DFT results

Q: What does Boltzmann equation in r²SCAN+rVV10 give for ordered CuInTe₁.₅S₀.₅ (C2, monoclinic)?
A: The share of the lattice thermal conductivity that is tunnelling between modes at 300 K by the Boltzmann equation in r2SCAN is 1.27 %, the ratio of the lattice thermal conductivity in r2SCAN with dispersion forces at 300 K in the best direction to that in the worst is 1.08, the lattice thermal conductivity in r2SCAN with dispersion forces at 300 K in the worst direction is 5.40 W/(m K), the mean width of the phonons, as a share of their frequency, in r2SCAN with dispersion forces at 300 K is 1.6 % and the mean lattice thermal conductivity at 300 K by the Boltzmann equation in r2SCAN is 5.61 W/(m K).

Q: What does Boltzmann equation in r²SCAN give for Gd3BiO3 (C2/m)?
A: The share of the lattice thermal conductivity that is tunnelling between modes at 300 K by the Boltzmann equation in r2SCAN is 8.07 % and the mean width of the phonons, as a share of their frequency, in r2SCAN at 300 K is 3.2 %.

Q: What does Boltzmann equation in r²SCAN+rVV10 give for BaCaSn (Pnma)?
A: The share of the lattice thermal conductivity that is tunnelling between modes at 300 K by the Boltzmann equation in r2SCAN is 4.22 %, the ratio of the best direction's lattice thermal conductivity to the worst's at 300 K by the Boltzmann equation in r2SCAN is 1.21, the lattice thermal conductivity in its worst direction at 300 K by the Boltzmann equation in r2SCAN is 1.63 W/(m K), the mean width of the phonons, as a share of their frequency, at 300 K by the Boltzmann equation in r2SCAN is 1.28 % and the mean lattice thermal conductivity in r2SCAN with dispersion forces at 300 K is 1.76 W/(m K).

Q: What does Boltzmann equation in r²SCAN give for ZrMgO₃ (R3c, rhombohedral)?
A: The share of the lattice thermal conductivity that is tunnelling between modes at 300 K by the Boltzmann equation in r2SCAN is 4.00 %, the ratio of the best direction's lattice thermal conductivity to the worst's at 300 K by the Boltzmann equation in r2SCAN is 1.10, the lattice thermal conductivity in its worst direction at 300 K by the Boltzmann equation in r2SCAN is 10.27 W/(m K), the mean width of the phonons, as a share of their frequency, at 300 K by the Boltzmann equation in r2SCAN is 1.50 % and the mean lattice thermal conductivity at 300 K by the Boltzmann equation in r2SCAN is 10.60 W/(m K).

Measurements on SnSe2 (P-3m1) find a thermal conductivity of 6.9 W/(m K) (single crystal, in the basal plane, 300 K, laser flash).
Task: estimate the Boltzmann equation in r²SCAN+rVV10 result for 1T-SnSe₂ (P3̄m1, trigonal).
Answer: share of the lattice thermal conductivity that is tunnelling between modes at 300 K by the Boltzmann equation in r2SCAN 1.00 %, ratio of the best direction's lattice thermal conductivity to the worst's at 300 K by the Boltzmann equation in r2SCAN 6.48, lattice thermal conductivity in its worst direction at 300 K by the Boltzmann equation in r2SCAN 1.49 W/(m K), mean width of the phonons, as a share of their frequency, at 300 K by the Boltzmann equation in r2SCAN 1.50 % and mean lattice thermal conductivity at 300 K by the Boltzmann equation in r2SCAN 6.95 W/(m K)

Q: What does Boltzmann equation in r²SCAN give for ZrSrSe₃ (Pnma, orthorhombic)?
A: The share of the lattice thermal conductivity that is tunnelling between modes at 300 K by the Boltzmann equation in r2SCAN is 15.58 %, the ratio of the best direction's lattice thermal conductivity to the worst's at 300 K by the Boltzmann equation in r2SCAN is 2.97, the lattice thermal conductivity in r2SCAN at 300 K in the worst direction is 0.84 W/(m K), the mean width of the phonons, as a share of their frequency, at 300 K by the Boltzmann equation in r2SCAN is 2.64 % and the mean lattice thermal conductivity at 300 K by the Boltzmann equation in r2SCAN is 1.43 W/(m K).

Q: What does Boltzmann equation in r²SCAN+rVV10 give for ilmenite NaBiO3 (R-3)?
A: The share of the lattice thermal conductivity that is tunnelling between modes at 300 K by the Boltzmann equation in r2SCAN is 3.64 %, the ratio of the best direction's lattice thermal conductivity to the worst's at 300 K by the Boltzmann equation in r2SCAN is 2.51, the lattice thermal conductivity in its worst direction at 300 K by the Boltzmann equation in r2SCAN is 2.78 W/(m K), the mean width of the phonons, as a share of their frequency, at 300 K by the Boltzmann equation in r2SCAN is 2.04 % and the mean lattice thermal conductivity at 300 K by the Boltzmann equation in r2SCAN is 5.58 W/(m K).

Q: What does Boltzmann equation in r²SCAN give for Ag2O3 (Fdd2)?
A: The share of the lattice thermal conductivity that is tunnelling between modes at 300 K by the Boltzmann equation in r2SCAN is 1.60 %, the ratio of the best direction's lattice thermal conductivity to the worst's at 300 K by the Boltzmann equation in r2SCAN is 2.58, the lattice thermal conductivity in its worst direction at 300 K by the Boltzmann equation in r2SCAN is 12.96 W/(m K), the mean width of the phonons, as a share of their frequency, at 300 K by the Boltzmann equation in r2SCAN is 0.54 % and the mean lattice thermal conductivity in r2SCAN at 300 K is 23.53 W/(m K).